Computed values

Within r2SCAN+U+rVV10, CoPbRbCl5 (space group C2/c, #15) is found to have an AFM–PM transition temperature T_N of 0.96 K, a T_ord (mean field) of 2.3 K, a θ_CW of -3.0 K and a magnon bandwidth W of 0.46 meV.
Within r2SCAN+U, Mn2O5P (space group P-1, #2) is found to have an AFM–PM transition temperature T_N of 43 K, a T_ord (mean field) of 223 K, a θ_CW of 114 K, a magnon bandwidth W of 51 meV and a largest spin-wave velocity of 3.7 km s⁻¹.
In the lab, FeSr2O3F (K2NiF4 type) shows a Néel temperature of 358 K. Ruddlesden–Popper FeSr2O3F was studied in DFT (r2SCAN), where its AFM–PM transition temperature T_N equals 395 K, its T_ord (mean field) equals 887 K, its θ_CW equals -816 K, its magnon bandwidth W equals 100 meV and its largest spin-wave velocity equals 42 km s⁻¹.
Bi7Fe3Ti3O21 (space group Cm) was studied in DFT (r2SCAN), where its AFM–PM transition temperature T_N equals 402 K, its T_ord (mean field) equals 861 K, its θ_CW equals -808 K, its magnon bandwidth W equals 99 meV and its largest spin-wave velocity equals 37 km s⁻¹.
Experimentally, MnKCl3 (Pnma) has a Néel temperature of 100 K (roughly). Experimentally, MnKCl3 (β) has a Curie-Weiss temperature of 1.5 K (fit above 24.3 K). cubic MnKCl3 was studied in r2SCAN+U, where its AFM–PM transition temperature T_N equals 108 K, its T_ord (mean field) equals 156 K, its θ_CW equals -193 K, its magnon bandwidth W equals 16 meV and its largest spin-wave velocity equals 7.0 km s⁻¹.
Within r2SCAN+U, PtCu2Y2SrBa2O10 (space group C2/m, #12) is found to have an AFM–PM transition temperature T_N of 4.9 K, a T_ord (mean field) of 10 K, a θ_CW of -11 K, a magnon bandwidth W of 5.9 meV and a largest spin-wave velocity of 3.4 km s⁻¹.
RuNaO2F2 (space group P2_1/c, #14) was studied in DFT (r2SCAN), where its AFM–PM transition temperature T_N equals 303 K, its T_ord (mean field) equals 797 K, its θ_CW equals -873 K, its magnon bandwidth W equals 234 meV and its largest spin-wave velocity equals 70 km s⁻¹.
Within DFT (r2SCAN), MnMoSb (space group F-43m, #216) (remark: The state that began with all its spins parallel has lost its moments, and lies 5.6 meV per spin above this order in r2SCAN, which is far less than parallel spins do in the model. So its spins don't follow the model, and none of these values can be relied on) is found to have an AFM–PM transition temperature T_N of 36 K, a T_ord (mean field) of 55 K, a θ_CW of -134 K, a magnon bandwidth W of 64 meV and a largest spin-wave velocity of 32 km s⁻¹.
Within r2SCAN+U, RbNa7Co2O6 (space group C2/m) is found to have an AFM–PM transition temperature T_N of 5.0 K, a T_ord (mean field) of 24 K and a θ_CW of -21 K.
Experimentally, VFeO4 (P-1) has a Néel temperature of 22 K (for Fe, of the Fe moments, by heat capacity and magnetic susceptibility, on a polycrystal). VFeO4 (space group I-4, #82) was studied in r2SCAN+U, where its AFM–PM transition temperature T_N equals 18 K, its T_ord (mean field) equals 40 K, its θ_CW equals -111 K, its magnon bandwidth W equals 7.8 meV, its largest spin-wave velocity equals 4.8 km s⁻¹ and its magnon velocity (minimum) equals 0.84 km s⁻¹.
Within DFT (r2SCAN), Fe2Y2Si2B (space group C2/m, #12) (remark: The state that began with all its spins parallel has lost its moments, and lies 29 meV per spin above this order in r2SCAN, which is far less than parallel spins do in the model. So its spins don't follow the model, and none of these values can be relied on) is found to have an AFM–PM transition temperature T_N of 349 K, a T_ord (mean field) of 524 K, a θ_CW of -807 K, a magnon bandwidth W of 365 meV and a largest spin-wave velocity of 150 km s⁻¹.
Ta2CrCa2O8 (space group P-1, #2) was studied in r2SCAN+U, where its AFM–PM transition temperature T_N equals 7.4 K, its T_ord (mean field) equals 82 K, its θ_CW equals -85 K, its magnon bandwidth W equals 7.5 meV and its largest spin-wave velocity equals 3.0 km s⁻¹.
VCsP2S7 (space group C2, #5) was studied in DFT (r2SCAN), where its AFM–PM transition temperature T_N equals 4.3 K, its T_ord (mean field) equals 12 K, its θ_CW equals -15 K, its magnon bandwidth W equals 3.5 meV and its largest spin-wave velocity equals 2.5 km s⁻¹.
Within DFT (r2SCAN), TiCr2La2RaO9 (space group Cmmm, #65) is found to have an AFM–PM transition temperature T_N of 173 K, a T_ord (mean field) of 327 K, a θ_CW of -377 K, a magnon bandwidth W of 59 meV, a largest spin-wave velocity of 26 km s⁻¹ and a magnon velocity (minimum) of 12 km s⁻¹.
As measured, CuBi2O4 (P4/ncc) has a Néel temperature of 44 K. CuBi2O4 (space group I4cm, #108) was studied in DFT (r2SCAN), where its AFM–PM transition temperature T_N equals 104 K, its T_ord (mean field) equals 161 K, its θ_CW equals -131 K, its magnon bandwidth W equals 100 meV, its largest spin-wave velocity equals 61 km s⁻¹ and its magnon velocity (minimum) equals 9.1 km s⁻¹.
Within r2SCAN+U, MnAgAs2O7 (space group C2, #5) is found to have an AFM–PM transition temperature T_N of 18 K, a T_ord (mean field) of 24 K, a θ_CW of 17 K, a magnon bandwidth W of 5.7 meV, a largest spin-wave velocity of 0.79 km s⁻¹ and a magnon velocity (minimum) of 0.54 km s⁻¹.